PBEsol, harmonic, at constant volume predicts that CuPN2 (I-42d) has a harmonic C_v(298 K) from PBEsol of 64.4 J/(mol K).
DFT-PBEsol predicts that Ga2PSb (I-42d) has a lowest zone-center optical phonon frequency (negative if imaginary) of 66.64 cm⁻¹, a directionally averaged linear coefficient of thermal expansion (CTE) at 300 K of 5.368 ×10⁻⁶ K⁻¹, a Grüneisen parameter at 300 K of 0.669, a constant-pressure heat capacity (Cp) at 300 K of 91.88 J/(mol K) and an entropy S at T = 298.15 K of 130.92 J/(mol K).
PBEsol+DMFT at 600 K with a fixed double counting gives Ni4TiP2 (P4_2/mnm) (double counting: fixed, kelvin: 600) a relative DMFT spectral weight of the magnetic ions at the poorer gap edge (taken as 0 for no gap or a gap set by a wide band) of 0.0 % and an electronic heat capacity coefficient by DMFT of 23.8 mJ/(mol K²).
PBEsol, quasi-harmonic to first order, at constant pressure, with the electrons' part, if any predicts that TlSm2Ge2 (P4/mbm) has a heat capacity at constant pressure at 300 K by PBEsol of 125.5 J/(mol K).
self-consistent phonons (a learned potential corrected by PBEsol, on DFT's structure as the potential relaxed it when warm) predicts that cubic cesium calcium tribromide (CsCaBr3) (temperature: 300) has a phonon free energy F_ph (300 K, SCPH, PBEsol-corrected machine-learning force field) of -88.1 meV per atom, a SCPH phonon entropy at 300 K using a machine-learned potential corrected to PBEsol of 261.5 J/(mol K) and a SCPH phonon stabilisation temperature with an interatomic potential corrected to PBEsol of 310 K.
DFT-PBEsol gives cubic ruthenium diselenide (RuSe2) (at 3 GPa) a lowest zone-center optical phonon frequency (negative if imaginary) of 136.8 cm⁻¹, a directionally averaged linear coefficient of thermal expansion (CTE) at 300 K of 6.252 ×10⁻⁶ K⁻¹, a Grüneisen parameter at 300 K of 1.488, a constant-pressure heat capacity (Cp) at 300 K of 68.67 J/(mol K) and an entropy S at T = 298.15 K of 78.54 J/(mol K). In experiments on RuSe2 (Pa-3) at ambient pressure, the linear thermal expansion coefficient is 8.87 10⁻⁶/K (powder, 298 K, X-ray diffraction), the heat capacity is 69.87 J/(mol K) (298.15 K, adiabatic calorimetry) and the standard entropy is 80.8 J/(mol K) (298.15 K, adiabatic calorimetry).
DFT-PBEsol gives ordered Sr0.75Ca0.25F2 (Pm-3m) a directionally averaged linear coefficient of thermal expansion (CTE) at 300 K of 18.62 ×10⁻⁶ K⁻¹, a Grüneisen parameter at 300 K of 1.752, a constant-pressure heat capacity (Cp) at 300 K of 69.48 J/(mol K) and an entropy S at T = 298.15 K of 79.26 J/(mol K).
PET-MAD, harmonic, at constant volume, on a structure that the potential relaxed and DFT didn't gives Tl2AcSr (Amm2) a harmonic phonon heat capacity at 298 K calculated with a machine-learned potential of 98.8 J/(mol K).
PBEsol, harmonic, at constant volume predicts that RbLuF4 (R-3m) has a harmonic C_v(298 K) from PBEsol of 134.4 J/(mol K).
PBEsol, harmonic predicts that KAgSe (P63/mmc) (element: K) has a ratio of upper to lower edge frequency of the lowest phonon band gap (PBEsol, 1 if no gap) of 1.04, a harmonic ZPVE at the GGA-PBEsol level of 19.6 meV per atom, a phonon entropy at 298 K calculated with the PBEsol functional of 135.3 J/(mol K), a normalized first moment of the K partial phonon DOS (PBEsol) of 107 cm⁻¹, a mean force constant of K (PBEsol) of 27 N/m and a DFT-PBEsol per-axis ⟨u²⟩^(1/2) of K at T = 0 K of 0.0659 Å.
a learned potential, harmonic, at constant volume, on a structure that the potential relaxed and DFT didn't predicts that NbLiH6Si2O10 (P1) has a harmonic phonon heat capacity at 298 K calculated with a machine-learned potential of 288 J/(mol K).
r2SCAN+rVV10, harmonic predicts that LuTlSe2 (R-3m) has a lattice vibrational entropy (r2SCAN, T = 298 K) of 185.6 J/(mol K), a minimum r2SCAN phonon frequency at cell-doubling zone-boundary points (negative if imaginary) of 33 cm⁻¹, a highest Γ-point phonon frequency without LO-TO splitting (r2SCAN) of 172 cm⁻¹, an average phonon frequency (r2SCAN) of 103 cm⁻¹, a zero-point energy (ZPE) calculated with r2SCAN of 19.2 meV per atom and an edge wavenumber ratio ν_high/ν_low for the first gap in the r2SCAN lattice vibration spectrum (1 in the absence of a gap) of 1.08.
DFT-PBEsol gives ordered Mg0.5Cd0.5S (P3m1) an entropy S at T = 298.15 K of 62.64 J/(mol K).
r2SCAN, quasi-harmonic to first order, at constant pressure, with the electrons' part, if any gives Al9Ir3La2 (Cmcm) a heat capacity at constant pressure at 300 K (r2SCAN) of 322 J/(mol K).
DFT-PBEsol gives alpha-CsCl (Pm-3m) a directionally averaged linear coefficient of thermal expansion (CTE) at 300 K of 49.78 ×10⁻⁶ K⁻¹, a Grüneisen parameter at 300 K of 2.281, a constant-pressure heat capacity (Cp) at 300 K of 54.20 J/(mol K) and an entropy S at T = 298.15 K of 102.14 J/(mol K). In the lab, it shows a linear thermal expansion coefficient of 49.5 10⁻⁶/K (B2, 303 to 348 K), a Grüneisen parameter of 2.06 (CsCl type, 270 K, thermal expansion), a heat capacity of 52.44 J/(mol K) (298 K) and a standard entropy of 100 J/(mol K) (CsCl type, 298 K).
r2SCAN+rVV10, harmonic, at constant volume predicts that lead dichloride (PbCl2) (Fm-3m) has an isochoric heat capacity at 298 K from r2SCAN harmonic lattice dynamics of 72.6 J/(mol K). In experiments on PbCl2 (Pnma), the heat capacity is 77 J/(mol K) (298 K).